Calculated properties

crystal  space group  case  functional  remark  result  measured
AgNiPuO6  P-31c, #163  -  r2SCAN+U  -  electric field gradient Vzz at Ag -0.32 ×10²¹ V/m²; ηQ(Ag) 0.00; electric field gradient Vzz at Ni -1.75 ×10²¹ V/m²; ηQ(Ni) 0.00; Ni quadrupolar coupling magnitude 6.85 MHz; highest Ni NQR frequency 3.42 MHz  -
Hf2IrPdSi2  Pmc2_1, #26  SL with (m, n) = (1, 1)  DFT (LDA)  doubtful: it includes the strain energy of another functional's geometry  E_f -1.08 eV atom⁻¹  -
Zr2Mn3Si  P6_3/mmc, #194  -  DFT-r2SCAN  -  C11 192 GPa; C12 20.5 GPa; C13 36.8 GPa; C33 210 GPa; C44 83.4 GPa  -
BaIn2GaSn  Imm2, #44  -  DFT-r2SCAN  -  C_abs/V of a small sphere in water (400–700 nm) 12 μm²/μm³; C_abs/V of a small sphere in water (700–1350 nm) 4.4 μm²/μm³  -
GdPd3  Pm-3m, #221  -  r2SCAN+D3  -  unit cell dimension a 4.087 angstrom  a = 4.092 Å (cubic AuCu3 type, 300 K, powder X-ray diffraction)
LaTa4O12  Im-3m, #229  -  DFT-r2SCAN  -  La 5d orbital occupancy per atom 1.0; occupied La 5d band centre relative to EF -2.97 eV; La 4f orbital occupancy per atom 0.2; occupied La 4f band centre relative to EF -1.76 eV; Ta 5d orbital occupancy per atom 2.2; occupied Ta 5d band centre relative to EF -3.80 eV  -
La6PdCl11  C2/m  -  r2SCAN+rVV10  -  Cl 3p orbital occupancy per atom 5.4; DOS-weighted average of E − E_VBM over occupied Cl 3p states -6.17 eV  -
Ba9(AsO5)(AsO4)5  P1, #1  -  r2SCAN+rVV10  -  calculated density 5.65 g/cm3; E_hull (compound itself excluded from the hull) 36 meV/atom; E_coh per atom 5.23 eV atom⁻¹  -
Cu2CdSiTe4  Ama2, #40  -  PBEsol+D3(BJ)  -  E_f -0.03 eV atom⁻¹  -
Sc3FeGa3Ge2  P-62m, #189  -  DFT-r2SCAN  metallic, and in good metals electrons carry most of the heat  Pugh ratio (K/G) 1.43; P-wave velocity VP 5.66 km s⁻¹; transverse sound velocity 3.41 km s⁻¹; average acoustic velocity 3.77 km s⁻¹; θD 437 K; minimal lattice thermal conductivity (k_min) 1.1 W/(m K)  -
KScCu2P2  P-3m1, #164  -  DFT-r2SCAN  -  K 3p orbital occupancy per atom 6.0; occupied K 3p band centre relative to EF -15.26 eV; Sc 3d orbital occupancy per atom 1.9; occupied Sc 3d band centre relative to EF -3.15 eV; Cu 3d orbital occupancy per atom 9.7; occupied Cu 3d band centre relative to EF -3.73 eV  -
CrHf3Se8  R-3m, #166  absolute temperature 600 K  r2SCAN+rVV10  -  50% quantile of the κL-weighted phonon frequency distribution for a 100 nm grain size 37 cm-1; 90% quantile of the κL-weighted phonon frequency distribution for a 100 nm grain size 75 cm-1  -